| Element | First ionisation energy (kJ/mol) |
|---|---|
| La | 538 |
| Ce | 534 |
| Pr | 528 |
| Nd | 533 |
| Pm | 539 |
| Sm | 545 |
| Eu | 547 |
| Gd | 593 |
| Tb | 566 |
| Dy | 573 |